Calculated properties

Within r²SCAN, CuIO6Sr in P312 is found to have a unit cell dimension a of 5.144 Å, a c lattice constant of 5.374 Å, a theoretical density of 5.043 g cm⁻³ and an average distance from each atom to its closest neighbor of 1.964 Å.

In experiments on Zr5Si3 (P63/mcm), a = 7.89, c = 5.56 Å (D8_8). Mn5Si3-type Zr5Si3 in P63/mcm was studied in r2SCAN+D4, where its unit cell dimension a equals 7.983 Å and its c lattice constant equals 5.560 Å.

Experiment gives Lu2O3 (Ia-3) a = 10.391 Å. Within vdW-DF2, Lu2O3 in Ia-3 is found to have a unit cell dimension a of 10.618 Å.

CuSe2Sr in Cmcm (+1.2% equibiaxial strain in (001)) was studied in r²SCAN, where its unit cell dimension a equals 4.338 Å, its b lattice parameter equals 20.69 Å, its c lattice constant equals 4.766 Å, its theoretical density equals 4.800 g cm⁻³, its average distance from each atom to its closest neighbor equals 2.569 Å and its minimum first-shell distance around Cu equals 2.355 Å.

CoCuZnAl in Cmm2 was studied in r²SCAN, where its unit cell dimension a equals 4.142 Å, its b lattice parameter equals 4.146 Å, its c lattice constant equals 5.636 Å, its theoretical density equals 7.373 g cm⁻³, its average distance from each atom to its closest neighbor equals 2.471 Å and its average distance from Co to its 8 nearest neighbors equals 2.466 Å.

GaNTi3 in Cmcm was studied in GGA-PBEsol, where its unit cell dimension a equals 3.069 Å, its b lattice parameter equals 10.52 Å, its c lattice constant equals 8.224 Å, its theoretical density equals 5.686 g cm⁻³ and its average distance from each atom to its closest neighbor equals 2.184 Å.

Within r²SCAN, Co2CrMn5Mo4 in C2/m is found to have a unit cell dimension a of 7.973 Å, a b lattice parameter of 4.620 Å, a c lattice constant of 8.335 Å, a theoretical density of 9.474 g cm⁻³, an average distance from each atom to its closest neighbor of 2.443 Å and a lattice angle β of the conventional cell of 108.9 degrees.

When LuO4V (I41/amd) is measured, a = 7.023, c = 6.231 Å (powder XRD at ambient conditions). zircon LuO4V was studied in r²SCAN, where its unit cell dimension a equals 7.016 Å and its c lattice constant equals 6.215 Å.

As measured, CdIn2S4 (Fd-3m) has a = 10.797 Å (diffraction). Within r2SCAN+D3, CdIn2S4 in Fd-3m is found to have a unit cell dimension a of 10.867 Å.

Au replacing Cu (AuCu) in T′-CuLa2O4 (1-in-5 replacement) was studied in r²SCAN, where its unit cell dimension a equals 4.023 Å, its c lattice constant equals 12.59 Å, its ⟨dNN⟩ (dopant site, 4-fold coordination) equals 2.093 Å and its ΔV_atom/V_atom equals 1.305 %.

Pb4S3Se in P4/mmm was studied in r²SCAN, where its unit cell dimension a equals 4.260 Å, its c lattice constant equals 12.08 Å, its theoretical density equals 7.607 g cm⁻³ and its average distance from each atom to its closest neighbor equals 2.987 Å.

C2HfN5Nb6 in Imm2 was studied in r²SCAN, where its unit cell dimension a equals 3.153 Å, its b lattice parameter equals 4.421 Å, its c lattice constant equals 22.22 Å, its theoretical density equals 8.898 g cm⁻³ and its average distance from each atom to its closest neighbor equals 2.198 Å.